{"compound": "As1 La1 O3", "space_group": "#160", "method": "HSE06+BSE", "remark": "doubtful", "binding energy of the first direct exciton [eV]": 0.982, "lowest bright exciton energy [eV]": 4.535, "BSE refractive index at 589 nm": 1.956}
{"compound": "Cd1 Ga1 Sb1 Te1", "space_group": "#24", "method": "r2SCAN+rVV10", "total magnetic moment per atom [μ_B/atom]": 0.00}
{"compound": "Bi2 La1 Lu1", "space_group": "#123", "method": "DFT-HSE06", "DOS near EF (about ±0.2 eV) [states/eV per atom]": 0.079}
{"compound": "strontium disulfide (SrS2)", "space_group": "#140", "system": "holes in the valence band", "method": "r2SCAN + spin-orbit coupling", "thermoelectric power at room temperature and a carrier density of 1e+18 cm⁻³ [μV K⁻¹]": 449, "thermoelectric power at room temperature and a carrier density of 1e+19 cm⁻³ [μV K⁻¹]": 256, "thermoelectric power at room temperature and a carrier density of 1e+20 cm⁻³ [μV K⁻¹]": 96, "thermoelectric power at room temperature and a carrier density of 1e+21 cm⁻³ [μV K⁻¹]": 31}
{"compound": "Au4 Mg3 Pd1", "space_group": "#123", "method": "DFT-r2SCAN", "avg. Im ε_inter for λ from 800 to 2500 nm": 36}
{"compound": "As2 S1 Te2", "space_group": "#2", "method": "r2SCAN + spin-orbit coupling", "remark": "The undoped crystal's own electrons and holes change the coefficient by 10 μV/K or more up to 10¹⁹ per cm³ at 600 K and up to 10²⁰ at 900 K, and the second set's often at heavier doping and lower temperature too. Those values, of which some even have their sign reversed, hang on the gap, and on giving electrons and holes the same relaxation time. r2SCAN usually makes a gap too narrow. HSE06 gives these bands a gap of 0.74 eV", "300 K intrinsic carrier concentration [cm^-3]": 5.2e+15, "600 K intrinsic carrier concentration [cm^-3]": 1.2e+18, "900 K intrinsic carrier concentration [cm^-3]": 1e+19}
{"compound": "CsK2LaCl6", "space_group": "R3", "method": "DFT-HSE06", "theoretical Eg [eV]": 6.64}
{"compound": "Bi1 Cr2 O8 Y1", "space_group": "#22", "method": "r2SCAN+U", "energy above the ground-state hull [meV/atom]": 48, "crystal density [g cm⁻³]": 5.37, "formation energy per atom including spin-orbit coupling [eV atom⁻¹]": -2.159}
{"compound": "Al1 Be4 Fe1", "space_group": "#216", "method": "DFT-PBEsol", "E_form [eV atom⁻¹]": -0.24}
{"compound": "Co2 Ti1 Zr1", "space_group": "#225", "method": "DFT-r2SCAN", "unscreened plasma frequency [eV]": 4.42, "√⟨v_F²⟩ [×10⁵ m/s]": 4.57, "resistivity–mean free path product (ρλ) [×10⁻¹⁶ Ω m²]": 12.2, "spin polarization of the current [%]": 37}
{"compound": "DyRh2Ge2", "space_group": "I4/mmm", "method": "DFT-r2SCAN", "volume-normalized absorption cross section of a small nanosphere in water (400–700 nm) [μm²/μm³]": 20, "volume-normalized absorption cross section of a small nanosphere in water (700–1350 nm) [μm²/μm³]": 5.4}
{"compound": "Cu3As", "space_group": "Pm-3m", "experiment": "Cu3As (phase not stated): formation enthalpy = -2.8 kcal/mol (298 K)", "method": "r2SCAN+SOC", "E_form [eV atom⁻¹]": 0.48}
{"compound": "Cu1 Dy1 Sn1", "space_group": "#186", "method": "DFT-r2SCAN", "L*": 80, "CIELAB a*": -1, "CIE b*": 8, "C* (CIELAB color)": 8}
{"compound": "Bi2 S2 Se1", "space_group": "#71", "system": "electrons as charge carriers", "method": "r2SCAN + spin-orbit coupling", "remark": "The undoped crystal's own electrons and holes change the coefficient by 10 μV/K or more up to 10¹⁹ per cm³ at 600 K and up to 10¹⁹ at 900 K, and the second set's often at heavier doping and lower temperature too. Those values hang on the gap, and on giving electrons and holes the same relaxation time. r2SCAN usually makes a gap too narrow. HSE06 gives these bands a gap of 0.41 eV", "peak thermoelectric power factor per relaxation time at room temperature [×10¹⁰ W/(m K² s)]": 9.3, "peak thermoelectric power factor per relaxation time at 600 K [×10¹⁰ W/(m K² s)]": 25, "peak thermoelectric power factor per relaxation time at 900 K [×10¹⁰ W/(m K² s)]": 45}
{"compound": "Ru3 Sc2 Ta1", "space_group": "#65", "method": "DFT-r2SCAN", "number of electrons in occupied 3d states per Sc atom": 1.8, "EF-referenced center of mass of the occupied Sc 3d partial DOS [eV]": -2.04, "number of electrons in occupied 5d states per Ta atom": 3.7, "EF-referenced center of mass of the occupied Ta 5d partial DOS [eV]": -2.93, "number of electrons in occupied 4d states per Ru atom": 7.4, "EF-referenced center of mass of the occupied Ru 4d partial DOS [eV]": -2.24}
{"compound": "As4 Ca1 Cu8", "space_group": "#87", "method": "DFT-r2SCAN", "remark": "metallic, and in good metals electrons carry most of the heat", "Pugh's ratio B/G": 3.62, "longitudinal elastic wave velocity (vl) [km s⁻¹]": 4.10, "sound velocity vT (shear mode) [km s⁻¹]": 1.84, "vm [km s⁻¹]": 2.08, "Debye temperature θD [K]": 248, "lower limit of lattice thermal conductivity [W/m-K]": 0.70}
{"compound": "C3 Ga1 Ta4", "space_group": "#194", "system": "(10-10) slab, terminated by Ga (out of Ta2GaC2) over 2 Ta (out of Ta4C2), 2 C (out of Ta2GaC2), Ta2Ga (out of Ta2GaC2), Ta2C2 (out of Ta4C2), Ta2C2 (out of Ta2GaC2) and Ta2GaC2", "method": "DFT-r2SCAN", "surface energy γ [J/m²]": 2.31}
{"compound": "a-Ga–Ge–Se (29 at.% Ga, 38 at.% Ge and 33 at.% Se)", "method": "r2SCAN+rVV10", "remark": "a learned potential made the glass", "volumetric mass density [g cm⁻³]": 5.05}
{"compound": "Mn3O4", "space_group": "I41/a", "experiment": "Mn3O4 (tetragonal spinel, I41/amd): highest zone-centre phonon = 660 cm⁻¹ (single crystal, 300 K, Raman scattering)", "method": "r2SCAN+U", "remark": "without LO-TO splitting", "highest phonon wavenumber at q = 0 (without LO–TO splitting) [cm-1]": 615}
{"compound": "SZO (SrZrO3)", "space_group": "#74", "system": "holes in the valence band", "method": "HSE06 + spin-orbit coupling", "peak thermoelectric power factor per relaxation time at room temperature [×10¹⁰ W/(m K² s)]": 29, "peak thermoelectric power factor per relaxation time at 600 K [×10¹⁰ W/(m K² s)]": 53, "peak thermoelectric power factor per relaxation time at 900 K [×10¹⁰ W/(m K² s)]": 65}
{"compound": "Ag1 In5 Se8", "space_group": "#111", "method": "DFT-r2SCAN", "remark": "signs depend on the cell's orientation", "second-order nonlinear coefficient d14 [pm/V]": -50.3}
{"compound": "Au1 Cu1 Mg1 O4", "space_group": "#74", "method": "DFT-r2SCAN", "theoretical Eg^dir (with SOC) [eV]": 0.53}
{"compound": "Cl1 N3 Pr6 S4", "space_group": "#62", "method": "DFT-r2SCAN", "remark": "4f levels left out", "energy above the ground-state hull [meV/atom]": 54, "crystal density [g cm⁻³]": 5.39}
{"compound": "Ho2 S6 Sm1 Tl3", "space_group": "#12", "method": "r2SCAN+rVV10 shifted to the HSE06 gap", "long-wavelength refractive index": 2.59, "ε∞": 6.73, "index of refraction n for 589 nm light": 2.78, "zero-frequency electronic birefringence Δn(0)": 0.072, "double refraction for 589 nm light": 0.090, "direct optical absorption onset E_onset at 1 μm⁻¹ [eV]": 3.15}
{"compound": "Al1 Ga3 Y4", "space_group": "#25", "method": "DFT-r2SCAN", "mean atoms-in-molecules (AIM) basin volume for Y [Å3]": 18.2, "mean atoms-in-molecules (AIM) basin volume for Ga [Å3]": 31.2, "mean atoms-in-molecules (AIM) basin volume for Al [Å3]": 27.6}
{"compound": "Cu4 Ga1 Ge3 Sr2", "space_group": "#115", "method": "DFT-r2SCAN", "shortest Cu–Ge distance [Å]": 2.47, "shortest Cu–Ga distance [Å]": 2.50, "shortest Sr–Ge distance [Å]": 3.24}
{"compound": "As4 Be1 Pb2 Zn1", "space_group": "#121", "method": "HLE17", "DOS near EF (about ±0.2 eV) [states/eV per atom]": 0.054}
{"compound": "La1 Mg1 Zn1", "space_group": "#51", "method": "DFT-r2SCAN", "real part ε1 of the complex permittivity for 633 nm light": -15, "imaginary part of the dielectric function at 633 nm": 19}
{"compound": "Bi7Fe3Ti3O21", "space_group": "Cm", "method": "r2SCAN+U", "number of electrons in occupied 3d states per Ti atom": 1.9, "occupied Ti 3d band center relative to the valence band maximum [eV]": -3.55, "number of electrons in occupied 2p states per O atom": 5.0, "occupied O 2p band center relative to the valence band maximum [eV]": -2.87}
{"compound": "double perovskite Ba2YSbO6", "system": "electrons as charge carriers", "method": "HSE06 + spin-orbit coupling", "thermoelectric power at room temperature and a carrier density of 1e+18 cm⁻³ [μV K⁻¹]": -375, "thermoelectric power at room temperature and a carrier density of 1e+19 cm⁻³ [μV K⁻¹]": -188, "thermoelectric power at room temperature and a carrier density of 1e+20 cm⁻³ [μV K⁻¹]": -58, "thermoelectric power at room temperature and a carrier density of 1e+21 cm⁻³ [μV K⁻¹]": -37}
{"compound": "In2 Ni1", "space_group": "#225", "method": "DFT (LDA)", "minimum optical phonon frequency ω_min at the Γ point (imaginary modes negative) [cm-1]": 146.0}
{"compound": "B2 Ga1 In1 N4", "space_group": "#121", "system": "+1.6% (110) biaxial strain", "method": "vdW-DF2", "average volume per atom [A^3/atom]": 10.1}